NiPdCuAl [F-43m] was studied in DFT (r2SCAN), where its CIE 1976 lightness equals 80, its a* equals -3, its b* value equals 4 and its CIELAB chroma C* equals 5.
monoclinic Sr2Au6ZnGe [C2/m] was studied in DFT (r2SCAN), where its interband part of Im ε(ω) at a photon energy of 3 eV equals 6.5 and its interband part of Im ε(ω) at a photon energy of 5 eV equals 4.3.
hexagonal AuSn(10-11) on zircon-type TbAsO4(100) was studied in r2SCAN+rVV10, where its minimum distance across the interface d_min equals 2.29 Å.
Within r2SCAN+rVV10 shifted to the HSE06 gap, TlBaVS4 [P21/m] is found to have a refractive index in the long-wavelength limit of 2.51, an ion-clamped dielectric constant of 6.29, a refractive index at a wavelength of 589 nm of 2.77, an optical anisotropy Δn in the long-wavelength limit of 0.077, a birefringence at 589 nm of 0.138 and a photon energy hν at the 1 per micron onset of direct absorption of 2.65 eV.
Within DFT (r2SCAN), tetragonal CsKAl2Pb2 [P4mm] is found to have an elastic tensor component C44 of 4.89 GPa, a polycrystalline Poisson's ratio ν (Hill average) of 0.254, a polycrystalline P-wave velocity of 2.277 km s⁻¹, a vt (polycrystal) of 1.309 km s⁻¹ and a Debye temperature (elastic) of 132.4 K.
orthorhombic ScNi4Ga [Cmmm] was studied in DFT (r2SCAN), where its compression modulus equals 168 GPa.
Zr3PdZn3 [Imm2] was studied in DFT (r2SCAN) (remark: metallic, and in good metals electrons carry most of the heat), where its ratio of bulk to shear moduli (K/G) equals 2.78, its compressional wave velocity equals 4.75 km s⁻¹, its shear-wave speed cs equals 2.34 km s⁻¹, its average elastic wave velocity vm equals 2.63 km s⁻¹, its ΘD equals 298 K and its κ_min equals 0.76 W/mK.
Within r2SCAN with HSE06 band edges, interstitial Sr in Sr4Nb2O9 [P63/m] (remark: further charges may be stable) is found to have a number of unpaired electrons (q = +2) of 0.00, a number of unpaired electrons (q = +1) of 1 and a number of unpaired electrons (q = 0) of 0.00.
keatite (SiO2) was studied in r2SCAN+rVV10, where its atomic volume equals 13 Å³/atom. When SiO2 (P43212) is measured, the volume is 13.22 Å³/atom (293 K, diffraction).
Beryllium substituting for aluminum in rhombohedral Al2(CN2)3 [R-3c] was studied in hybrid DFT (HSE06) (remark: further charges may be stable), where its acceptor ionization energy (0/−) equals 0.86 eV and its transition level ε(0/−) measured down from the CBM equals 3.32 eV.
Sc3AuAl3Si2 [P-62m] was studied in DFT (r2SCAN), where its magnitude of the Al quadrupole coupling constant equals 1.77 MHz, its highest-frequency Al NQR line equals 0.532 MHz, its EFG tensor eigenvalue Vzz for Si equals -2.39 ×10²¹ V/m² and its η of the EFG at Si equals 0.00.
monoclinic Sr8Mn3N8 [C2/m] was studied in DFT (r2SCAN), where its bare plasma frequency ωpl equals 0.97 eV, its rms electron group velocity at EF equals 1.72 ×10⁵ m/s, its interconnect figure of merit ρλ equals 95.5 ×10⁻¹⁶ Ω m², its minimum plasma frequency equals 0.16 eV, its ħω_p (max) equals 1.66 eV and its resistivity × MFP along the best axis equals 33.5 ×10⁻¹⁶ Ω m².
Within DFT (r2SCAN), HfZr2 [Pnma] is found to have a calculated VBM–CBM gap of 0.0 eV. As measured, HfZr2 (phase not stated) has a band gap of 0 eV (a metal, no gap).
Within hybrid DFT (HSE06), orthorhombic Rb2CrF5 [Pnma] is found to have a maximum absolute local magnetic moment on Cr (atomic-sphere integration) of 2.39 μ_B.
monoclinic Ag2In2S3Te [C2] was studied in SG4, where its G_VRH equals 14.09 GPa, its aggregate Young's modulus Y (VRH) equals 38.93 GPa, its polycrystalline Poisson's ratio ν (Hill average) equals 0.382, its polycrystalline P-wave velocity equals 3.696 km s⁻¹ and its vt (polycrystal) equals 1.617 km s⁻¹.
Within PET-OMat-S (machine-learned potential), Cs2PdS2 [Cmc21] (-3.6% biaxial strain in the (100) plane) is found to have an atomic volume of 29 Å³/atom.
Within r2SCAN+rVV10, monoclinic Ga2Se3(010) on trigonal Si3N4(10-10) is found to have an ideal work of separation (W_sep) of 1.58 J m-2, a minimum distance across the interface d_min of 1.90 Å and a dipole potential step across the interface of 1.02 eV.
Within r2SCAN+rVV10, hexagonal NbSi2(0001) on cubic FeNi3(111) is found to have an ideal work of separation (W_sep) of 4.63 J m-2, a minimum distance across the interface d_min of 2.30 Å and a ΔΦ (film relative to the substrate) of -0.96 eV.
Within r2SCAN shifted to the HSE06 gap, monoclinic Na5InS4 [P2_1/m] is found to have a photon energy hν at the 1 per micron onset of direct absorption of 3.14 eV, a calculated onset–gap separation (E_onset − E_gap) of 0.08 eV, a photon energy hν at the 10 per micron onset of direct absorption of 3.94 eV, a direct contribution to the absorption coefficient at 589 nm of 0.00 per μm and an ideal solar cell efficiency for a 0.5 μm thick absorber with direct absorption only of 3.2 %.
Within r2SCAN and r2SCAN+rVV10, triclinic C2H6K3O8P [P-1] is found to have an ion-clamped dielectric constant of 2.26, an ionic dielectric constant of 2.55, an index of refraction (n) of 1.50, an optical anisotropy Δn of 0.061, a normal-incidence reflectivity from ε∞ of 0.040 and an electronic dipole polarizability of 16.7 Å³ per formula unit.
Ba2Au2BiAs [P-6m2] was studied in r2SCAN+rVV10, where its average QTAIM charge of Ba equals 1.36 e, its average QTAIM charge of Au equals -0.73 e, its average QTAIM charge of Bi equals -0.46 e and its average QTAIM charge of As equals -0.81 e.
Within DFT (r2SCAN), orthorhombic RbBaPdF6 [Imma] is found to have an EFG tensor eigenvalue Vzz for Rb of -4.85 ×10²¹ V/m², a η of the EFG at Rb of 0.31, a magnitude of the Rb quadrupole coupling constant of 15.7 MHz, a highest-frequency Rb NQR line of 7.96 MHz, an EFG tensor eigenvalue Vzz for Ba of -10.5 ×10²¹ V/m² and a η of the EFG at Ba of 0.58.
Within r2SCAN + SOC, holes in Sn4SeS3 [Pm] (remark: The undoped crystal's own electrons and holes change the coefficient by 10 μV/K or more up to 10¹⁸ per cm³ at 900 K, and the second set's often at heavier doping and lower temperature too. Those values hang on the gap, and on giving electrons and holes the same relaxation time. r2SCAN usually makes a gap too narrow. HSE06 gives these bands a gap of 0.99 eV) is found to have a Seebeck coefficient S at room temperature and doping concentration 1e+18 cm⁻³ of 496 μV/K, a Seebeck coefficient S at room temperature and doping concentration 1e+19 cm⁻³ of 297 μV/K, a Seebeck coefficient S at room temperature and doping concentration 1e+20 cm⁻³ of 99 μV/K and a Seebeck coefficient S at room temperature and doping concentration 1e+21 cm⁻³ of 35 μV/K.
Within DFT (r2SCAN), hexagonal Zr3Ti3Sn2Pb [P-62m] is found to have a N(E) within ~0.4 eV of EF of 0.680 states/eV per atom.